Q: What does r²SCAN give for RbC6O2Br4 (#19)?
A: The average net Bader charge per Rb atom is 0.90 e, the average net Bader charge per C atom is 0.28 e, the average net Bader charge per O atom is -1.22 e and the average net Bader charge per Br atom is -0.04 e.

Q: What does r2SCAN with HSE06 band edges give for a PtSi/Si(110) stack, with segregated P (remark: this method failed its lab check)?
A: The barrier height ΦBn is 0.52 eV and the barrier height ΦBp is 0.60 eV.

Q: What does r²SCAN give for PbMgOsO6 (P312)?
A: The V/N is 13.1 Å^3/atom.

Task: estimate the r2SCAN with HSE06 band edges result for substitutional barium on the strontium site (Ba_Sr) in Sr2Sn (#62) (site 4c at 0.02 0.25 0.18, in the growth that favours it most).
Answer: defect formation energy with EF halfway between the VBM and CBM 0.10 eV

Task: estimate the r2SCAN with HSE06 band edges result for an oxygen vacancy defect (Vac_O) in 1:2 ordered perovskite barium magnesium niobate (site 6i at 0.17 0.83 0.67) (remark: further charges may be stable).
Answer: ZPL (h⁺ capture at q = +1) 3.51 eV

Task: estimate the r2SCAN+rVV10 result for Pnma Ni2Si(001) on Cmc21 Mg2PN3(100).
Answer: shortest interfacial contact distance 1.86 Å and interfacial dipole 2.26 eV

Task: estimate the r2SCAN+rVV10 result for Cs2Sc2TiS6 (#12).
Answer: DOS effective mass md* of the conduction band 2.2 m₀, effective density of states in the conduction band at 300 K 8e+19 cm^-3, energy difference between the first and second conduction bands 0.12 eV, effective hole mass 0.64 m₀, mdh* 1.9 m₀ and effective density of states for holes at T = 300 K 6.4e+19 cm^-3

Task: estimate the r²SCAN result for potassium fluoride (#225).
Answer: computed band-gap energy 6.91 eV
Experiment gives KF (Fm-3m) a band gap of 10.7 eV (rocksalt).

Q: What does r2SCAN+U give for Tl2InNpI6 (#146)?
A: The average net Bader charge per Tl atom is 0.64 e, the average net Bader charge per In atom is 0.68 e, the average net Bader charge per Np atom is 1.85 e and the average net Bader charge per I atom is -0.63 e.

Task: estimate the r²SCAN result for half-Heusler NbIrSn.
Answer: elastic tensor component C11 285 GPa, elastic tensor component C12 139 GPa and elastic tensor component C44 82.3 GPa

Task: estimate the r2SCAN with HSE06 band edges result for a zinc-on-yttrium antisite (Zn_Y) in Y2ZnS4 (#62) (site 4a at 0 0 0).
Answer: transition level (3+/0) above Ev 0.58 eV, transition level (3+/0) below Ec 2.80 eV, acceptor level (0/−) above Ev 0.72 eV and acceptor level (0/−) below Ec 2.66 eV

Q: What does r²SCAN give for Ba2PbO3 (#2)?
A: The principal EFG component Vzz at the Pb site is -40.1 ×10²¹ V/m² and the (Vxx − Vyy)/Vzz at the Pb site is 0.38.

Q: What does GGA-PBEsol give for La2TbAg (#123)?
A: The computed band-gap energy is 0.00 eV.

Task: estimate the MS2 result for pyrophanite (MnTiO3) (R-3) (remark: without LO-TO splitting).
Answer: top zone-centre optical mode 654 cm^-1
When it is measured, the highest zone-centre phonon is 684 cm⁻¹ (ilmenite, ceramic, 300 K, Raman spectroscopy).

Task: estimate the r2SCAN+rVV10 shifted to the HSE06 gap result for SrPrCuTe3 (#63) (remark: 4f levels left out).
Answer: computed absorption onset relative to the band gap 0.51 eV, direct optical absorption onset E_onset at 10 μm⁻¹ 2.70 eV, linear absorption coefficient (direct transitions, 589 nm) 4.6 per μm and limiting efficiency of a 0.5-micrometre-thick solar cell based on the direct absorption spectrum 17.8 %

Task: estimate the r2SCAN+rVV10 result for cotunnite-type tin(II) chloride (#62).
Answer: principal EFG component Vzz at the Sn site -8.09 ×10²¹ V/m² and (Vxx − Vyy)/Vzz at the Sn site 0.67